| Crystal | Space group | System | experimental value | Method | Remark | Result |
|---|---|---|---|---|---|---|
| Pr5As2O10Cl | C2/m, No. 12 | - | - | r2SCAN | - | conduction-band effective mass 0.83 m_0 |
| Sr3GaAl3 intermetallic | C2/m, No. 12 | - | - | r2SCAN | - | absorptive part of the interband relative permittivity at 3 eV 11; absorptive part of the interband relative permittivity at 5 eV 4.6 |
| yttrium copper tin selenide YCuSnSe3 | Ama2, No. 40 | - | - | r2SCAN | doubtful | conduction-band effective mass 0.54 m_0 |
| amorphous Hf2Si2O5N2 | - | Os on Hf's site | - | HSE06 | this method missed its lab check in oxides; a learned potential made the glass | std. dev. over sites, vertical level vs. VBM, +2 → +1 0.68 eV; std. dev. over sites, vertical level vs. VBM, +1 → 0 0.36 eV; std. dev. over sites, vertical level vs. VBM, 0 → +1 0.19 eV; std. dev. over sites, vertical level vs. VBM, 0 → -1 0.29 eV; std. dev. over sites, vertical level vs. VBM, -1 → 0 0.37 eV; std. dev. over sites, vertical level vs. VBM, -1 → -2 0.48 eV |
| Fddd TiSi2(111) on Fm-3m MnSe(100) | - | - | - | r2SCAN+rVV10 | - | shortest nearest-neighbor distance across the interface 2.60 Å; interfacial dipole 0.27 eV |
| TiCoIrSn intermetallic | F-43m, No. 216 | - | - | r2SCAN | - | B/G ratio 2.73; longitudinal acoustic velocity 5.05 km s⁻¹; transverse sound velocity 2.50 km s⁻¹; mean sound speed 2.81 km s⁻¹; Debye characteristic temperature 338 K; κL,min 0.91 W/m·K |
| P63mc GaN(0001)A/P63/mmc MoTe2(0001), coincidence cell 2 | - | - | - | r2SCAN+rVV10 with HSE06 band edges | - | hole barrier from GaN into MoTe2 -2.02 eV; electron barrier from MoTe2 into GaN -0.0302 eV |
| ZrMn5Al7 | Cm | - | - | r2SCAN | - | zirconium electric field gradient (Vzz) 2.07 ×10²¹ V/m²; EFG asymmetry parameter η at the Zr site 0.62; magnitude of e²qQ/h at the Zr site 8.82 MHz; highest nuclear quadrupole resonance frequency of zirconium 2.49 MHz |
| O1-lithium titanium disulfide | - | - | - | r2SCAN | - | Drude plasma energy ħΩ_p 2.31 eV; Fermi-surface rms average of vF 3.27 ×10⁵ m/s; electrical resistivity times electron MFP 31.6 ×10⁻¹⁶ Ω m²; minimum plasma energy ħω_p 1.15 eV; largest principal value of ωp 2.71 eV; product of bulk resistivity and mean free path (ρ0λ) along the optimal axis 23.2 ×10⁻¹⁶ Ω m² |
| Y6GaAl2 | Immm | (101) surface, ending in half a plane of Ga over Y | - | r2SCAN | - | tensile surface stress τ averaged over in-plane directions 0.3 N/m |
| potassium samarium telluride KSmTe2 | R-3m, No. 166 | electrons as charge carriers | - | r2SCAN + SOC | - | thermoelectric power (TEP) at 600 K with doping of 1e+18 per cubic centimetre -622 μV/K; thermoelectric power (TEP) at 600 K with doping of 1e+19 per cubic centimetre -424 μV/K; thermoelectric power (TEP) at 600 K with doping of 1e+20 per cubic centimetre -233 μV/K; thermoelectric power (TEP) at 600 K with doping of 1e+21 per cubic centimetre -84 μV/K |
| Hf2V3Ir intermetallic | R-3m, No. 166 | - | - | r2SCAN | - | absorptive part of the interband relative permittivity at 3 eV 16; absorptive part of the interband relative permittivity at 5 eV 8.6 |
| Pd3Zn3Al2 intermetallic | P-62m, No. 189 | - | - | r2SCAN | - | absorptive part of the interband relative permittivity at 0.5 eV 34; absorptive part of the interband relative permittivity at 0.75 eV 33; absorptive part of the interband relative permittivity at 1 eV 23; absorptive part of the interband relative permittivity at 1.25 eV 25; absorptive part of the interband relative permittivity at 1.5 eV 27; absorptive part of the interband relative permittivity at 2 eV 17 |
| Al3BN4 | P-43m, No. 215 | 3 GPa | - | r2SCAN+D4 | - | low-frequency dielectric constant 9 |
| P6/mmm TaB2(10-11)/Pnma NdRhO3(100) Schottky contact | - | - | - | r2SCAN+rVV10 with HSE06 band edges | this method failed a lab check: a barrier's change between two metals on one substrate; 4f levels left out | n-SBH 1.03 eV; p-SBH 1.24 eV |
| CaMgIn intermetallic | P4/nmm, No. 129 | 2 GPa | - | r2SCAN | - | lowest zone-center optical phonon frequency (negative if imaginary) 76.55 cm⁻¹ |
| SnBaTeO6 | P-31c, No. 163 | - | - | r2SCAN | without LO-TO splitting | maximum zone-center phonon frequency (no LO-TO splitting) 691 cm⁻¹ |
| lead aluminum sulfide PbAl2S4 | Cccm, No. 66 | - | - | r2SCAN | - | Bader partial charge averaged over Pb sites 1.22 e; Bader partial charge averaged over Al sites 2.35 e; Bader partial charge averaged over S sites -1.48 e |
| ZrGaSi2 | I4/mmm | - | - | PBEsol | - | bulk elastic modulus 119 GPa |
| Y2Ir3AuGe4 | P-4m2 | - | - | r2SCAN | - | yttrium electric field gradient (Vzz) 3.89 ×10²¹ V/m²; EFG asymmetry parameter η at the Y site 0.38 |
| HgCd4STe4 | R3m, No. 160 | - | - | HSE06 | - | V/N 33 A^3/atom |
| Ti3VC3N | R3m | - | - | GFN1-xTB (tight binding) | - | V/N 9 A^3/atom |
| tungsten molybdenum selenide WMoSe4 | P-6m2, No. 187 | Gd_W | - | r2SCAN+rVV10 with HSE06 band edges | further charges may be stable | number of unpaired non-4f electrons (q = -1) 2 |
| CaV2O6 (calcium metavanadate) | C2/c, No. 15 | - | CaV2O6 (C2/m): bulk modulus 49.1 GPa (powder, high-pressure synchrotron X-ray diffraction) | PBEsol | - | bulk elastic modulus 38 GPa |